First-principles data

| Crystal | Space group | System | Theory | Remark | Result | experiment |
|---|---|---|---|---|---|---|
| MgZn₃S₄ | I4̄2m, No. 121 | antisite zinc on the sulfur sublattice, under the most favorable growth conditions for the defect | r²SCAN with HSE06 band edges | - | formation energy with Fermi level in mid gap 2.81 eV | - |
| Sc2Ir3PtSi4 | P-4m2 | - | r2SCAN meta-GGA | - | absorption of a small sphere in water (400 to 700 nm) 17 μm²/μm³; absorption of a small sphere in water (700 to 1350 nm) 5.5 μm²/μm³ | - |
| HfNbO₄ | P4̄2₁m, No. 113 | - | DFT (PBEsol) | - | volume 12.1 Å³/atom | - |
| Fe₄Ir₂GaSi | P4̄m2, No. 115 | - | r2SCAN meta-GGA | metallic, and in good metals electrons carry most of the heat | electronic thermal conductivity by Wiedemann Franz at 300 K (PBEsol) 52 W/(m K); bulk over shear modulus 3.55; longitudinal sound speed 4.97 km/s; transverse sound speed 2.25 km/s; mean sound speed 2.54 km/s; Debye temperature 325 K; minimum lattice thermal conductivity 0.98 W/(m K) | - |
| Y₂Rh₄Ga₃ | Cmce, No. 64 | - | r2SCAN meta-GGA | - | reflectance (450 nm) 53 %; reflectance (550 nm) 55 %; reflectance (633 nm) 58 %; reflectance (650 nm) 58 % | - |
| Zn₄SSe₂Te | R3m, No. 160 | - | r2SCAN meta-GGA | - | mean electron effective mass 0.14 m_e | - |
| cubic CaF₂ | - | at the lattice parameters of CdF₂ | DFT (PBEsol) | - | mean distance to the nearest neighbour 2.335 Å; mean distance from the Ca site to its 8 nearest neighbours 2.335 Å | - |
| Ti10BBi6 | P-31m | - | r2SCAN meta-GGA | - | plasma frequency 1.81 eV; rms Fermi velocity 1.94 ×10⁵ m/s; resistivity times mean free path 31.9 ×10⁻¹⁶ Ω m²; lowest plasma frequency 1.59 eV; highest plasma frequency 2.20 eV; resistivity times mean free path along best axis 23.6 ×10⁻¹⁶ Ω m² | - |
| MgAgSn | F4̄3m, No. 216 | - | r2SCAN meta-GGA | - | density 6.13 g/cm³; energy above competing phases -8 meV/atom; cohesive energy 2.77 eV/atom; states at Fermi level 0.34 per eV per atom | - |
| Sr₂Pt₃AuAl₄ | P4̄m2, No. 115 | - | r2SCAN meta-GGA | - | interband ε2 (0.5 eV) 102; interband ε2 (0.75 eV) 59; interband ε2 (1 eV) 41; interband ε2 (1.25 eV) 28; interband ε2 (1.5 eV) 22; interband ε2 (2 eV) 12 | - |
| alpha-Na₃PS₄ | - | - | the RPA on formation and cohesion (on r²SCAN's orbitals) | - | cohesive energy by the RPA 3.25 eV per atom; formation energy by the RPA -1.09 eV per atom | - |
| Sc₃Hf₂Sb₃ | P6₃/mcm, No. 193 | - | r2SCAN meta-GGA | - | mean Bader basin volume (Sc) 14.5 Å³; mean Bader basin volume (Hf) 17.3 Å³; mean Bader basin volume (Sb) 33.8 Å³ | - |
| P42/nmc HfO2(100) on I23 Bi12GeO20(110) | - | - | r²SCAN+rVV10 with HSE06 band edges | - | valence offset (film less substrate) -0.406 eV; conduction offset (film less substrate) 2.53 eV | - |
| Sr₅In₅Si | P6̄m2, No. 187 | - | r2SCAN meta-GGA | - | bulk modulus 35 GPa | - |
| YMg₁₄Mn | P6̄m2, No. 187 | - | r2SCAN meta-GGA | - | volume 23.0 Å³/atom | - |
| CoFe | R3̄m, No. 166 | - | DFT (PBEsol) | - | volume 11.0 Å³/atom | CoFe (Pm-3m): volume = 11.66 Å³/atom (diffraction) |